UBi2O6 in P-3m1 was studied in GGA-PBEsol, where its static dielectric constant ε_0 equals 41.5. Within r2SCAN and r2SCAN+rVV10, Mg2In2Te5 in P-3m1 is found to have a static dielectric constant ε_0 of 15.1. KPrS2 (potassium praseodymium sulfide) in No. 166 was studied in r2SCAN and r2SCAN+rVV10, where its static dielectric constant ε_0 equals 12.1. Sr2Mn3O8 (strontium manganese oxide) in No. 12 was studied in r2SCAN+U and HSE06, where its static dielectric constant ε_0 equals 13.2. BeCuGaSe3 (beryllium copper gallium selenide) in No. 8 was studied in GGA-PBEsol (remark: doubtful), where its static dielectric constant ε_0 equals 11.4. Within GGA-PBEsol, Cu2AgInTiSe4 in P-42m (remark: doubtful) is found to have a static dielectric constant ε_0 of 12.0. Within r²SCAN, CaZnF4 in I41/a is found to have a static dielectric constant ε_0 of 12.3. Within r2SCAN and r2SCAN+rVV10, Rb2PtS2 in Immm is found to have a static dielectric constant ε_0 of 7.8. AgAlSiTe4 in I-4 was studied in GGA-PBEsol, where its static dielectric constant ε_0 equals 12.6. Within r2SCAN and r2SCAN+rVV10, beta-MgCl2 is found to have a static dielectric constant ε_0 of 5.2. Within GGA-PBEsol, Na3TeO4Cl in No. 215 is found to have a static dielectric constant ε_0 of 7.8. Li2Si2O5 in No. 37 was studied in HSE, where its static dielectric constant ε_0 equals 5.0. hexagonal delafossite YCuO2 was studied in r²SCAN, where its static dielectric constant ε_0 equals 10.3. Within r²SCAN, CaLaCuSeS2 in No. 63 is found to have a static dielectric constant ε_0 of 14.7. scheelite-type YVO4 in No. 88 was studied in GGA-PBEsol, where its static dielectric constant ε_0 equals 16.4. Measurements on YVO4 (I41/amd) find a static permittivity of 11.03 (polycrystal, microwave TE01δ resonator). Within r²SCAN, Rh2O3(II)-type In2O3 (uniaxially strained by -0.75% along [010]) is found to have a static dielectric constant ε_0 of 13.5.